Computed values

SevenNet-0 (machine-learned potential) run on BaLaTe2 (R-3m), +2% biaxial strain in the (0001) plane finished: lowest optical phonon frequency at Γ (imaginary shown as negative) = 59.40 cm⁻¹
r2SCAN run on ordered YGa2.5Al0.5 (I4/mmm) finished: ΔEf = -0.52 eV atom⁻¹
r2SCAN shifted to the HSE06 gap run on TlCu3Se2 (C2/m) finished: nb(589 nm) = 3.87, RI (589 nm, ⊥ bc plane) = 4.00, refractive index n in the crystallographic c direction at λ = 589 nm = 4.23
r2SCAN run on Au2In2SeS3 (Cm) finished: calculated VBM–CBM gap = 2.15 eV
r2SCAN+rVV10 run on Fm-3m NaCl (100)/Fm-3m BaTe (100) stack finished: ideal work of separation (W_sep) = 0.273 J/m^2, minimum atom–atom distance between film and substrate = 3.21 Å, interface dipole potential step ΔV = -0.432 eV
r2SCAN+rVV10 run on Rb3AgI2 (I4/mmm) finished: effective mass of holes in the a–b plane = 2.5 m_0
r2SCAN run on amorphous Al0.83Sc0.17O1.13N0.25 (remark: a learned potential made the glass) finished: εs = 10.351
r2SCAN+rVV10 run on NdMg2Pt (Cmcm), partner: Mg(0001) finished: work of adhesion to Mg(0001) (r2SCAN+rVV10) = 1.75 J/m^2, wetting ratio Wad/2γ with Mg(0001) (r²SCAN+rVV10) = 1.23, Mg(0001) interface energy σ_int from r2SCAN+rVV10 = 0.17 J/m^2
r2SCAN run on Hf2AgIn (P4/mmm) finished: calculated VBM–CBM gap = 0.00 eV
r2SCAN with HSE06 band edges run on magnesium imide (MgNH) (P6/m), H interstitial finished: (+1/-1) defect level above the top of the valence band = 2.85 eV, (+1/-1) defect level below the bottom of the conduction band = 0.66 eV
r2SCAN run on CaY2Si2S8 (Cc) finished: gravimetric heat capacity at constant volume (298 K) = 0.531 J/g·K
PBEsol+DMFT run on In2CoNiSb2 (R3m) finished: calculated VBM–CBM gap = 0.00 eV
optB88-vdW run on ZrTaSi (P4/nmm) finished: D(E) averaged from about 0.2 eV below to about 0.2 eV above EF = 0.454 states/eV per atom
r2SCAN run on KTbS2 (R-3m) finished: largest single-site spin moment (m_max) = 5.944 Bohr magnetons
r2SCAN run on AlGaP (Al content 89.2%) (F-43m), randomly substituted solid solution finished: ΔEf = -0.72 eV atom⁻¹
r2SCAN run on Ca2LaZn4Si4 (Immm) finished: C44 = 43.9 GPa, C55 = 59.4 GPa, C66 = 48.3 GPa
r2SCAN run on Sc6PdSe2 (Pnma) finished: first-neighbor distance r(Sc–Pd) = 2.70 Å, first-neighbor distance r(Sc–Se) = 2.72 Å
r2SCAN run on Ba3Sc2F12 (P4/mbm) finished: bulk modulus = 67 GPa
r2SCAN run on Al6Ge5 (R-3c) finished: bulk modulus = 74 GPa
optPBE-vdW run on Au4Sc (I4/m) finished: volume = 18.4 Å^3/atom
PBEsol run on ScPd2Ga (P63/mmc), (10-10) surface plane, 11.1 Å film finished: D(E) averaged from about 0.2 eV below to about 0.2 eV above EF = 0.653 states/eV per atom
HSE06 with spin-orbit coupling where it matters, at 300 K run on chalcopyrite zinc silicon phosphide (I-42d) finished: HSE06 electron DOS mass = 0.42 m_0
r2SCAN+rVV10 run on hexagonal LiAl2(OH)6Br finished: volume = 10.4 Å^3/atom
CHGNet 0.3.0 (machine-learned potential) run on ScMnAsO (P4/nmm), +1% biaxial strain in the (001) plane, other dimensions held finished: lowest optical phonon frequency at Γ (imaginary shown as negative) = -46.30 cm⁻¹
HSE06, on the structure from r2SCANh run on BaSr3Ti4O12 (I4mm) finished: ε∞ (HSE06) = 4.98
DD-RSH-CAM run on delafossite copper aluminum oxide (R-3m), -3% biaxial strain in the (11-20) plane, other dimensions held finished: calculated VBM–CBM gap = 4.64 eV
RPBE run on alpha-iron orthosilicate finished: volume = 11.4 Å^3/atom [measured: volume 10.96 Å³/atom (296 K, diffraction)]
LDA run on SrScIn (P4/nmm) finished: volume = 29.7 Å^3/atom
r2SCAN with HSE06 band edges run on ordered Ga1.75Al0.25O3 (P-1), Ga-site vacancy, site 2i at 0.09 0.09 0.7 finished: photoluminescence linewidth at 300 K for recombination of a conduction-band electron with the defect in charge state -2 = 0.70 eV
r2SCAN+rVV10 run on NH4Zn(HPO4)(H2PO4) (P21/c) finished: energy above the convex hull = 3 meV atom⁻¹, cohesive energy per atom = 4.32 eV atom⁻¹, calculated density = 2.51 g cm⁻³
r2SCAN run on Ca3Rh7Ga2 (R-3m) finished: spectral width of the indefinite-permittivity range = 0.00 eV, absorptive part ε2 of the interband dielectric function averaged from 800 to 2500 nm = 62
sX-LDA run on Ta2MoAu (Fm-3m) finished: calculated VBM–CBM gap = 0.00 eV